We ran r2SCAN and r2SCAN+rVV10 on WSe₂ [No. 187] and found that its ordinary index of refraction n_o (E ⊥ c) is 3.790 and its n_c is 2.469. In the lab, WSe2 (P63/mmc) shows a refractive index of 3.99 (at 1550 nm, in the basal plane, spectroscopic ellipsometry) and a refractive index of 4.5 (at 589 nm, only one index listed).
When BaSn₂O₃ [No. 5] is calculated with r2SCAN meta-GGA, the index of refraction (polarization at polar angle 67° from z, azimuth 180° from x) is 2.215, the refractive index for polarisation parallel to the b-axis is 2.227 and the index of refraction (polarization at polar angle 23° from z, azimuth 0° from x) is 2.254.
We ran r2SCAN meta-GGA on TlMgAsO4·6H2O [Pmn21] and found that its n (E ∥ a) is 1.617, its refractive index for polarisation parallel to the b-axis is 1.624 and its n_c is 1.626.
When Ga₂S₃ [No. 109] is calculated with r2SCAN and r2SCAN+rVV10, the ordinary index of refraction n_o (E ⊥ c) is 2.180 and the n_c is 2.135.
We ran r2SCAN meta-GGA on BiTa7O19 [P-6c2] and found that its ordinary index of refraction n_o (E ⊥ c) is 2.317 and its n_c is 2.375.
We ran r2SCAN meta-GGA on Ca₂CdAs₂ [No. 36] and found that its n (E ∥ a) is 3.037, its refractive index for polarisation parallel to the b-axis is 3.082 and its n_c is 2.990.
We ran r2SCAN meta-GGA on Zn3ScGaO6 [R3m] and found that its ordinary index of refraction n_o (E ⊥ c) is 2.019 and its n_c is 1.998.
We ran r2SCAN meta-GGA on CaPdSeO₆ [No. 149] and found that its ordinary index of refraction n_o (E ⊥ c) is 2.399 and its n_c is 1.815.
When Ba₂HfTiO₆ [No. 99] is calculated with r2SCAN meta-GGA, the ordinary index of refraction n_o (E ⊥ c) is 2.207 and the n_c is 2.136.
When PdF₄ [No. 43] is calculated with r2SCAN meta-GGA, the n (E ∥ a) is 2.101, the refractive index for polarisation parallel to the b-axis is 2.111 and the n_c is 1.801.
We ran r2SCAN meta-GGA on CH₃NH₃AsO₂·H₂O [No. 4] and found that its index of refraction (polarization at polar angle 63° from z, azimuth 0° from x) is 1.555, its index of refraction (polarization at polar angle 27° from z, azimuth 180° from x) is 1.602 and its refractive index for polarisation parallel to the b-axis is 1.662.
When BaGe₆N₈ [No. 44] is calculated with r2SCAN meta-GGA, the n (E ∥ a) is 2.234, the refractive index for polarisation parallel to the b-axis is 2.299 and the n_c is 2.258.
When AgZn₂GaTe₄ [No. 121] is calculated with r2SCAN meta-GGA, the ordinary index of refraction n_o (E ⊥ c) is 2.963 and the n_c is 2.964.
We ran r2SCAN meta-GGA on Zn3MoN4 [Pmn21] and found that its n (E ∥ a) is 2.646, its refractive index for polarisation parallel to the b-axis is 2.603 and its n_c is 2.714.
When Janus SnSeS is calculated with r2SCAN meta-GGA, the ordinary index of refraction n_o (E ⊥ c) is 2.959 and the n_c is 2.487.
We ran r2SCAN and r2SCAN+rVV10 on CaAs₂S₄ [No. 1] and found that its index of refraction (polarization at polar angle 81° from z, azimuth 82° from x) is 2.329, its index of refraction (polarization at polar angle 19° from z, azimuth −160° from x) is 2.730 and its index of refraction (polarization at polar angle 73° from z, azimuth −11° from x) is 2.980.
We ran r2SCAN meta-GGA on Na₂PdSe₂ [No. 36] and found that its n (E ∥ a) is 3.277, its refractive index for polarisation parallel to the b-axis is 2.217 and its n_c is 2.482.
When WMoSeS₃ [No. 187] is calculated with r2SCAN meta-GGA, the ordinary index of refraction n_o (E ⊥ c) is 3.792 and the n_c is 2.412.
We ran r2SCAN meta-GGA on Cu₃TaTe₂S₂ [No. 35] and found that its n (E ∥ a) is 2.802, its refractive index for polarisation parallel to the b-axis is 2.633 and its n_c is 2.618.
We ran r2SCAN meta-GGA on wurtzite GaAs [No. 186] and found that its ordinary index of refraction n_o (E ⊥ c) is 3.309 and its n_c is 3.369. Experimentally, GaAs (F-43m) has a refractive index of 3.37 (near infrared). Experimentally, GaAs (zincblende, F-43m) has a refractive index of 3.3 (300 K).